Calculated properties

* crystalline MoPt–Al2O3 interface: r2SCAN with HSE06 band edges (remark: a learned potential made the glass; doubtful) barrier height Φ_Bp 3.683 eV
* Ga2Al2NAs3 (space group P-4m2), +0.75% biaxial strain in the (001) plane: GGA-PBEsol photon energy at which the absorption coefficient reaches 10 μm⁻¹ 1.484 eV, reflectance R at λ = 589 nm 31.84 %, optical constant n at 589 nm 3.411, k (589 nm) 0.750, optical constant n at 193 nm 1.318, k (193 nm) 2.600
* holmium pentaphosphide (HoP5) (space group P21/m): r²SCAN Ho-projected mean phonon frequency 104 1/cm, P-projected mean phonon frequency 304 1/cm
* Ti3RhC (space group Cmcm): r²SCAN CIELAB lightness 77, CIE a* 2, b* 4, C* value in CIELAB color space 5
* Fe4Rh5 (space group I4/mmm): r²SCAN mean atomic volume 13.4 Å³/atom
* VSnPtSe6 (space group Cm), spins alternating (110) planes: HSE12 theoretical band gap E_g 0.00 eV
* AgZnNO4 (space group I-4): HSE (remark: doubtful) directional harmonic mean hole mass ⟨1/m_h*⟩⁻¹ 4.209 mₑ
* LiTlS2 (space group I-42d): r2SCAN shifted to the HSE06 gap theoretical onset energy in excess of the band gap E_g 0.02 eV, direct optical absorption onset E_onset at 10 μm⁻¹ 2.79 eV, absorption coefficient at 589 nm from direct transitions 0.00 per μm, photovoltaic efficiency limit of a 0.5 μm film from direct optical transitions 18.4 %
* Gd2S3-type yttrium sesquioxide, O-site S, site 4c at 0.03 0.25 0.39: r2SCAN with HSE06 band edges (remark: further charges may be stable) zero-phonon line for electron capture in charge state +2 2.64 eV
* NaGaP2Se6 (space group P-31c): r2SCAN+rVV10 distance to the convex hull 0.0 meV atom⁻¹, cohesive energy (E_coh) 3.22 eV atom⁻¹, density 4.29 g/cc
* Tl3SmSc2Te6 (space group C2/m): HSE (remark: 4f levels left out) theoretical band gap E_g 0.68 eV
* TbPSe4 (space group P-1): r2SCAN+rVV10 m_e* 0.77 mₑ
* BaAg2SiSe4 (space group I222): r2SCAN+rVV10 m_e* 0.23 mₑ
* La2MnAl3 (space group R-3m): r²SCAN mean Bader atomic volume of lanthanum 23.7 Å³, mean Bader atomic volume of manganese 20.2 Å³, mean Bader atomic volume of aluminum 22.2 Å³
* ordered In0.5Ga0.5S0.75Se0.25 (space group R3m): rVV10 m_e* 0.10 mₑ
* WPt6Cu (space group P4/mmm): r²SCAN D(E_F) with spin-orbit interaction 0.59 per eV per atom, binding energy per atom relative to free atoms (SOC included) 5.52 eV atom⁻¹
* Sc3GaAl2 (space group P4/mmm): r²SCAN 3d-projected local density of states at the Fermi level per eV per scandium atom 0.56, 4s-projected local density of states at the Fermi level per eV per gallium atom 0.030, 4p-projected local density of states at the Fermi level per eV per gallium atom 0.12, 3p-projected local density of states at the Fermi level per eV per aluminum atom 0.097
* Cr2Rh5Ge (space group Pbam): r²SCAN heat of formation -0.29 eV atom⁻¹
* Sr3Zn3Al (space group C2/m), (001) surface, ending in Sr over Al and, on the other side, ending in SrZn over SrZn, SrZn and SrZn: r²SCAN average surface energy 0.59 J m⁻², average of the principal surface stresses (mean of both faces, tension positive) 0.7 N/m
* La4Zr3O12 (space group P1): r²SCAN index of refraction (polarization at polar angle 61° from z, azimuth 52° from x) 2.081, index of refraction (polarization at polar angle 44° from z, azimuth 178° from x) 2.112, index of refraction (polarization at polar angle 60° from z, azimuth −56° from x) 2.127
* Ni15Zn4Ga (space group P4/mmm): r²SCAN Ni 3d orbital occupancy per atom 8.9, DOS-weighted average of E − E_F over occupied Ni 3d states -1.89 eV, Zn 3d orbital occupancy per atom 10, DOS-weighted average of E − E_F over occupied Zn 3d states -7.26 eV, Ga 4s orbital occupancy per atom 1.3, DOS-weighted average of E − E_F over occupied Ga 4s states -7.56 eV
* NASICON-type CsZP: r²SCAN root-mean-square displacement of oxygen along the c axis at 298 K 0.098 Å, square root of the mean-square displacement (MSD) of O along an axis normal to c at 298 K 0.109 Å
* LaPtGe3 (space group P2/m): r²SCAN plasma energy ħω_p 3.62 eV, rms electron group velocity at E_F 6.03 ×10⁵ m/s, ρλ 24.4 ×10⁻¹⁶ Ω m², lowest free-carrier plasma energy 2.15 eV, ω_p,max 4.30 eV, resistivity–mean free path product along the best axis 18.5 ×10⁻¹⁶ Ω m²
* Fm-3m HfN(100) on P4/mmm TiAlN2(001) [rock salt (100)]: r2SCAN+rVV10 work per unit area to separate the interface into two free surfaces 1.61 J m⁻², minimum interfacial distance 2.18 Å, contact potential difference 0.570 eV
* germanium triphosphide (GeP3) (space group R-3m), free holes: HSE06 + SOC Seebeck coefficient (1e+18 cm⁻³ doping, 300 K) 2 μV/K, Seebeck coefficient (1e+19 cm⁻³ doping, 300 K) 2 μV/K, Seebeck coefficient (1e+20 cm⁻³ doping, 300 K) 2 μV/K, Seebeck coefficient (1e+21 cm⁻³ doping, 300 K) 2 μV/K
* ordered CuIn0.5Ga0.5S2 (space group I-4), +1.8% shear strain between [001] and [110]: HSE avg. NN distance r_NN 2.328 Å, minimum distance from Cu to its nearest neighbors 2.326 Å, distance from Cu to its farthest first-shell neighbor 2.350 Å
* ZrIr2Si (space group Cmcm), (001) slab, 13.8 Å film: PET-MAD-S 1.6 (machine-learned potential) surface formation energy 2.94 J m⁻²
* ordered Zr1.5Ti0.5Zn (space group Cmmm): r²SCAN plasma energy ħω_p 2.71 eV, rms electron group velocity at E_F 2.59 ×10⁵ m/s, ρλ 18.5 ×10⁻¹⁶ Ω m², lowest free-carrier plasma energy 2.42 eV, ω_p,max 3.18 eV, resistivity–mean free path product along the best axis 14.6 ×10⁻¹⁶ Ω m²
* Sr2LaGaO5 (space group Fmmm), antisite Sr on the La sublattice, in the growth that favours it most: r2SCAN with HSE06 band edges formation energy in the -1 charge state with the Fermi level at the valence band maximum 1.37 eV
* Mn2Pt6Ni (space group Fmmm), (001) slab, 11.6 Å film: HSE (remark: not the ground state; doubtful: it includes the strain energy of another functional's geometry) surface formation energy 1.87 J m⁻²
* Cr2Ni3Rh4 (space group C2/m): r²SCAN 44 component of the elastic stiffness tensor in Voigt notation 156 GPa, 55 component of the elastic stiffness tensor in Voigt notation 97.9 GPa, 66 component of the elastic stiffness tensor in Voigt notation 144 GPa, 15 component of the elastic stiffness tensor in Voigt notation 40.1 GPa, 25 component of the elastic stiffness tensor in Voigt notation 3.2 GPa, 35 component of the elastic stiffness tensor in Voigt notation -31.3 GPa
* AlN (space group Fm-3m): r²SCAN mean atomic volume 8.2 Å³/atom [observed: AlN (P63mc): volume = 10.43 Å³/atom (diffraction)]